Simulation summary

r2SCAN predicts that the (001) BiTa₃O₁₀ surface (#25) (remark: may be polar) has a surface energy of 0.71 J/m2.

r2SCAN+rVV10 with HSE06 band edges gives a Bi vacancy (V_Bi) in Bi₄SiSe₇ (#164) (2d position, fractional coordinates 1/3, 2/3, 0.15) (remark: further charges may be stable; By its imaginary polar vibration the perfect crystal would distort at 0 K, and these numbers are for the undistorted form) a unpaired electrons (charge +1) of 0.00, a unpaired electrons (charge 0) of 1 and a unpaired electrons (charge -1) of 0.00.

r2SCAN predicts that Ca₂PdPt₃Ge₄ (#115) has a nearest neighbours (Pt–Ge) of 2.46 Å, a nearest neighbours (Pd–Ge) of 2.52 Å and a nearest neighbours (Ca–Pt) of 3.28 Å.

r2SCAN predicts that ScMo (#129) has a field gradient Vzz (Sc) of 0.42 ×10²¹ V/m², a field gradient's asymmetry (Sc) of 0.00, a quadrupole coupling size (Sc) of 2.22 MHz, a highest NQR line (Sc) of 0.476 MHz, a field gradient Vzz (Mo) of 6.24 ×10²¹ V/m² and a field gradient's asymmetry (Mo) of 0.00.

HSE06 predicts that Pt2Si3 (P63/mmc) has a density of states within about 0.2 eV of the Fermi level of 0.215 states/eV per atom.

r2SCAN+rVV10 gives GeTeSe (#1) a mean on site force constant (Ge) of 177 N/m, a mean on site force constant (Te) of 101 N/m and a mean on site force constant (Se) of 105 N/m.

the study of a defect (r2SCAN, against HSE06's band edges) gives interstitial Be in La3GaO6 (Cmc21) a defect's formation energy in mid-gap, under the growth that favours it of 0.85 eV and an interstitial's formation energy in mid-gap, from its element of -1.24 eV.

r2SCAN+rVV10 predicts that P-6m2 WC(10-10) on R-3m CaCN2(01-12) (remark: this method failed a lab check: work of separation) has a work of separation of 0.859 J/m².

HSE06 gives Ba3Sr4Sn4 (Immm) a calculated least direct gap of 0.54 eV, a calculated band gap with spin-orbit coupling of 0.37 eV and a calculated least direct gap with spin-orbit coupling of 0.48 eV.

r2SCAN gives Y₃IrIn₅ (#189) a mean Bader basin volume (Y) of 17.4 Å³, a mean Bader basin volume (Ir) of 27.5 Å³ and a mean Bader basin volume (In) of 27.3 Å³.

r2SCAN predicts that BaSrCa2 (F-43m) has a bulk over shear modulus of 1.53, a longitudinal sound speed of 3.15 km/s, a transverse sound speed of 1.86 km/s, a mean sound speed of 2.06 km/s, a Debye temperature of 166 K and a minimum lattice thermal conductivity of 0.28 W/(m K).

As measured, CdS (P63mc) has a volume of 25.12 Å³/atom (diffraction). HSE06 gives wurtzite cadmium(II) sulfide a volume of 25.5 Å³/atom.